| Crystal | Symmetry | Functional | Remark | Average volume per atom [Å^3/atom] | observed |
|---|---|---|---|---|---|
| NaFeF4 | Fdd2 | r2SCAN+U | - | 12.4 | NaFeF4 (P21/c): volume = 12.99 Å³/atom (diffraction) |
| PdPS | C2/c | HSEsol | - | 18.1 | - |
| AgSbF6 | Fm-3m | DFT (PBE) | - | 21.3 | AgSbF6 (Ia-3): volume = 14.93 Å³/atom (diffraction) |
| YMgNi4 | F-43m | r2SCAN meta-GGA | - | 13.9 | - |
| LiAg | R-3m | DFT (PBEsol) | - | 15.0 | LiAg (Pm-3m): volume = 15.90 Å³/atom (diffraction) |
| A15 V3Si | - | DFT (PBE) | - | 13.0 | volume = 13.30 Å³/atom (diffraction) |
| Si2H2S | Cmcm | r2SCAN+rVV10 | - | 18.0 | - |
| Cs2NiO2(O2) | C2/m | r2SCAN+U | - | 29.4 | - |
| Sr2TiSnO6 | Pmm2 | MACE-MPA-0 (machine-learned potential) | - | 13.1 | - |
| scheelite-type UGeO4 | - | r2SCAN+U | - | 12.2 | volume = 12.09 Å³/atom (diffraction) |
| Hf2Au | I4/mmm | DFT (PBEsol) | - | 19.8 | volume = 20.19 Å³/atom (diffraction) |
| ZrSnS4 | P-3m1 | r2SCAN+rVV10 | - | 22.9 | - |
| Cs9Mo6Re5O40 | P1 | r2SCAN meta-GGA | - | 21.7 | - |
| VWCO | R3m | DFT (PBE) | - | 10.6 | - |
| SbGaNAs | Pmm2 | MACE-MPA-0 (machine-learned potential) | doubtful: it relaxed to a cell whose proportions differ from the given one's by over 8% | 20.1 | - |
| Ag2O | Fm-3m | PBE+D3 | - | 15.6 | Ag2O (Pn-3m): volume = 17.50 Å³/atom (diffraction) |